LiF (P63/mmc) by DFT-r2SCAN => mass per unit volume 2.31 g/cc, formation energy with respect to competing phases 25 meV per atom, atomization energy per atom 4.37 eV/atom [lab value: LiF (Fm-3m): cohesive energy = 203.6 kcal/mol, or 4.4145 eV per atom (single crystal, atomization enthalpy at 298.15 K); LiF (cubic, Fm-3m): density = 2.64 g/cm³ (298 K)]
BiPdI (P2_13, #198) by DFT-r2SCAN => theoretical E_g 0.00 eV
Sr2Zr(CN2)4 (Pmna) by DFT-r2SCAN => net magnetization 0.00 μB per atom
KNa2(BF4)F2 (I-4m2, #119) by r²SCAN+rVV10 => volume 13.4 Å3/atom
Ag2GeS3 (Cmc2_1, #36) by DFT-HSE06 => theoretical direct band gap 1.83 eV [lab value: smallest direct gap = 2.13 eV (powder, UV-vis diffuse reflectance)]
MgAl2Te4 (Fd-3m, #227) by r²SCAN+rVV10 => wavenumber of the lowest optical phonon at the Γ point 60 cm⁻¹, wavenumber of the highest vibrational mode at the Brillouin zone center with TO–LO splitting 318 cm⁻¹
Zr3CN2 (I4/mmm, #139) by DFT-r2SCAN => incompressibility 252 GPa
CuFeS2 (Fmm2, #42) by DFT-r2SCAN => largest atomic magnetic moment 3.33 μB, saturation magnetic polarisation J_s 0.00 T, ferromagnetic stabilization energy relative to the lowest competing magnetic order -432 meV per magnetic atom [lab value: CuFeS2 (I-42d): ordered moment = 3.85 μB (for Fe)]
ordered Pb2ZnSe0.5Te2.5 (Pm, #6), uniaxial [100] strain of -0.5% by PBE0@PBE => theoretical minimum direct band gap 2.075 eV
SbSeI (P3m1, #156) by r²SCAN+rVV10 => wavenumber of the lowest optical phonon at the Γ point 68 cm⁻¹, wavenumber of the highest vibrational mode at the Brillouin zone center with TO–LO splitting 202 cm⁻¹, average frequency of the IR-active modes 73 cm⁻¹
LiI (Fm-3m, #225) by PET-OMAD-S (machine-learned potential) => speed of sound (longitudinal, polycrystalline) 3.102 km/s, transverse acoustic velocity v_T in polycrystalline form 1.859 km/s, Debye characteristic temperature from elastic data 207.7 K [lab value: longitudinal speed of sound = 2.846 km/s (isotropic speed), transverse speed of sound = 1.609 km/s (NaCl structure, polycrystal, derived from elastic constants and density, VRH average), Debye temperature = 200 K (from the low-temperature heat capacity)]
Ta2VB6 (R-3m) by PET-OMAD-S (machine-learned potential) => transverse acoustic velocity v_T in polycrystalline form 4.524 km/s, Debye characteristic temperature from elastic data 722.9 K
cubic Li3Bi (Fm-3m) by PET-OMAD-S (machine-learned potential) => incompressibility 28 GPa
La4BiSb3 (Pm-3m, #221) by PW91 => theoretical E_g 0.00 eV
Li2MgIr(111) slab (F-43m, #216) by DFT-r2SCAN => E_surf 1.02 J m⁻²
KSnCl3 (P212121), start: r²SCAN by GW (G0W0 from r²SCAN) => theoretical E_g 5.28 eV
LaCo4Tl4 (I4/m, #87) by DFT-PBEsol => mass per unit volume 11.48 g/cc, density of states at the Fermi energy 1.33 per eV per atom
Li2HCl (P4/mmm, #123) by DFT-PBE (remark: doubtful: the cell and its end members may not have kept one structure) => alloy formation enthalpy from the Fm-3m parent compounds LiCl and LiH 125.0 meV per atom
AcThN2 (R-3m, #166) by DFT-r2SCAN => formation energy from the elements -1.57 eV/atom
LuMgPdIn4 (P4/mmm, #123) by DFT-PBEsol => volume 21.9 Å3/atom
PrRhAl4Si2 (P4/mmm, #123) by r²SCAN+rVV10 => mass per unit volume 4.74 g/cc, formation energy with respect to competing phases -9 meV per atom, density of states at the Fermi energy 0.24 per eV per atom
CsTiCl3 (Imm2) by r²SCAN+rVV10 => mass per unit volume 3.52 g/cc, formation energy with respect to competing phases 19 meV per atom, atomization energy per atom 4.05 eV/atom
PNbO4 (Cmmm, #65) by DFT (LDA) (remark: doubtful) => mean density of states in a window of roughly ±0.2 eV centred on E_F 0.098 states/eV per atom
monoclinic KO3Cl (P2_1/m, #11) by DFT-PBEsol => static k value 5.1 [lab value: static permittivity = 5.1 (298 K, at 2 MHz)]